With HSE, we obtain for NaLuF4 (P4/mmm, No. 123) a calculated band gap of 8.94 eV.

With GFN1-xTB (tight binding), we obtain for Cu2HgI4 (P-42m, No. 111) an average volume per atom of 34.0 Å^3/atom. In the lab, it shows a volume of 32.40 Å³/atom (diffraction).

Calculations on Cs2CrS2 (Ibam) with GGA-PBE yield a density ρ of 3.82 g/cc, an E_hull (compound itself excluded from the hull) of 62 meV per atom and a cohesion energy of 3.20 eV atom⁻¹.

With r²SCAN+rVV10, we obtain for Hf2NCl2 (R-3m) a formation energy per atom of -1.86 eV atom⁻¹.

With GGA-PBEsol, we obtain for Ti2RhCu (P4mm, No. 99) (remark: without LO-TO splitting) a highest Γ-point phonon frequency of 295 cm^-1.

With GGA-PBE, we obtain for K2NaGaAs2 (Ibam, No. 72) a total magnetic moment per atom of 0.00 μB per atom.

Calculations on K2CuAs (Cmcm, No. 63) with HSE yield a calculated smallest direct band-gap energy E_g,dir of 2.02 eV.

With PBE+D3(BJ), we obtain for an atomically thin sheet of hexagonal GaTe (2 layers) a cleavage energy E_cl of 0.31 J m-2.

With HSE, we obtain for TaSiAs (P4/nmm, No. 129) a calculated band gap of 0.00 eV.

Calculations on LaMn2TaO6 (P21) with r²SCAN+U yield an average volume per atom of 12.4 Å^3/atom.

Calculations on ZnCu (Pmma, No. 51) (on the lattice of AlCu) with GGA-PBEsol yield a λ of 0.305 and an electronic mean free path ℓ at 300 K of 18.28 nm.

With r²SCAN, we obtain for Lu5IrTl2 (I4/mcm, No. 140) a density ρ of 12.12 g/cc, a cohesion energy of 4.67 eV atom⁻¹ and a DOS at E_F of 0.906 per eV per atom.

Calculations on Heusler ScPd2Al (Fm-3m, No. 225) with LDA yield a DOS near E_F (about ±0.2 eV) of 0.464 states/eV per atom and an average band velocity magnitude at E_F of 6.350 10⁵ m/s.

Calculations on ordered Cs0.5Na1.5O (R3m, No. 160) with r²SCAN yield a formation energy per atom of -1.24 eV atom⁻¹.

With r²SCAN+rVV10, we obtain for K2Au3Sb2 (P3m1, No. 156) a formation energy per atom of -0.31 eV atom⁻¹.

With r²SCAN+rVV10, we obtain for BaCaNH (P63mc) a formation energy per atom of -0.82 eV atom⁻¹.

With r²SCAN, we obtain for K2Y2As2O (I4/mmm, No. 139) a formation energy per atom of -1.75 eV atom⁻¹.

Calculations on Ag2Be3Te4 (P-4m2, No. 115) with r²SCAN+rVV10 yield a density ρ of 6.07 g/cc, an E_hull (compound itself excluded from the hull) of 97 meV per atom and a cohesion energy of 3.35 eV atom⁻¹.

With r²SCAN, we obtain for Pt4AgHg3 (I4/mmm, No. 139) a total magnetic moment per atom of 0.00 μB per atom.

Calculations on PdPb2 (I4/mcm, No. 140) with r²SCAN yield a density ρ of 12.16 g/cc, an average nearest-neighbor distance ⟨d_NN⟩ of 2.976 Å, a lattice constant a of 6.938 Å, a lattice parameter c of 5.907 Å and a mean Pd-site bond distance (CN = 10) of 2.981 Å. As measured, it has a = 6.84, c = 5.82 Å (CuAl2 type (C16)).

With r²SCAN+rVV10, we obtain for BaRh3P3 (Fmmm, No. 69) a density ρ of 6.12 g/cc, an E_hull (compound itself excluded from the hull) of 36 meV per atom, a cohesion energy of 5.31 eV atom⁻¹ and a DOS at E_F of 0.43 per eV per atom.

Calculations on Ca2CdAsP (Cmc21, No. 36) (gap: HSE06, wavelength: 589, thickness: 500) with r²SCAN with independent particles and HSE06's gap yield a high-frequency dielectric constant ε_∞ in the independent-particle approximation of 8.72.

Calculations on AgBSe2 (I-42d, No. 122) with GGA-PBE yield a total magnetic moment per atom of 0.00 μB per atom.

With GGA-PBE, we obtain for GaBP2 (P-4m2, No. 115) an average volume per atom of 15.9 Å^3/atom.

With r²SCAN with spin-orbit coupling, we obtain for antiperovskite Ca3PbO (Pm-3m) an E_inv (r2SCAN, negative for inverted bands) of -0.19 eV.

Calculations on WO2(SO4) (Pc, No. 7) with r²SCAN+D4 yield a lowest optic-mode frequency ω_opt,min of 50 cm^-1, a highest Γ-point phonon frequency including LO–TO splitting of 1462 cm^-1, a summed width of the hyperbolic frequency windows of 551 cm^-1 and a lowest IR-active phonon frequency of 50 cm^-1.

With r²SCAN+U, we obtain for Na2Ni3RuO8 (C2/m, No. 12) an average volume per atom of 11.6 Å^3/atom.

With GGA-PBEsol, we obtain for Mg3BPb (Pm-3m) an average volume per atom of 19.9 Å^3/atom.

Calculations on Na2MoO4 (Fd-3m) with r²SCAN yield a density ρ of 3.67 g/cc, an E_hull (compound itself excluded from the hull) of -103 meV per atom and a cohesion energy of 4.97 eV atom⁻¹. In experiments on it, the density is 3.6 g/cm³ (cubic, H1_1 type).

With PET-OMat-S (machine-learned potential), we obtain for ZrTaC2 (P4/mmm) an average volume per atom of 12.0 Å^3/atom.

With PBE (216 sites) and PyCCE, we obtain for NV⁻ in diamond (ε = (−1, −1, 0)%, [¹³C] = 2.4%) an average number of nuclear-spin memories per center of 0.835 and a T_2* of 0.601 µs.

Calculations on LaCo3 (R-3m, No. 166) (double counting: fixed, kelvin: 600) with PBEsol+DMFT at 600 K with a fixed double counting yield a share of the density of states projected onto magnetic ions at the poorer gap edge in dynamical mean-field theory (0 if there is no gap or a wide band sets it) of 0.0 %.